Within r2SCAN+rVV10, Sr2MgP2 (space group Ibam) is found to have a CBM effective mass of 0.43 mₑ.
BiSc$_4$Te$_3$ (space group #139) was studied in r2SCAN+rVV10, where its ΔE$_f$ equals -1.19 eV per atom.
Within r2SCAN+rVV10, orthorhombic SiS$_2$(110) deposited on tetragonal Bi$_2$O$_2$Se(103) is found to have an interfacial work of separation of 0.212 J m⁻², a shortest nearest-neighbor distance across the interface of 2.82 Å and an interface dipole Δ of -0.0662 eV.
Within SCAN, CdMgSeTe (space group #31) is found to have a calculated energy band gap of 1.52 eV.
cubic SrHfO$_3$ (space group #221) was studied in r2SCAN shifted to the HSE06 gap, where its direct absorption edge (α = 10 μm⁻¹) equals 6.34 eV, its linear absorption coefficient (direct transitions, 589 nm) equals 0.00 per μm and its limiting efficiency of a 0.5-micrometre-thick solar cell based on the direct absorption spectrum equals 0.0 %.
CdO (space group Fm-3m) was studied in HSE06, where its calculated energy band gap equals 0.90 eV. Experimentally, CdO (Fm-3m) has an optical gap of 2.1 eV (mostly optical values, may exceed electronic gap).
zinc blende CuBr was studied in PBE0 (remark: without LO-TO splitting), where its maximum zone-center phonon frequency (no LO-TO splitting) equals 126 cm-1. Measurements on CuBr (F-43m) find a highest zone-centre phonon of 135 cm⁻¹ (77 K, inelastic neutron scattering).
Mn$_{Ti}$ in MgTi$_2$O$_4$ (space group #227) (25% Mn) was studied in LDA, where its DOS within ~0.4 eV of E$_F$ equals 0.451 states/eV per atom, its spin polarisation of the electronic states near the Fermi level equals -5.66 %, its net spin magnetization integrated over the cell equals 3.684 Bohr magnetons and its max. atomic spin moment m$_s$ equals 4.434 Bohr magnetons.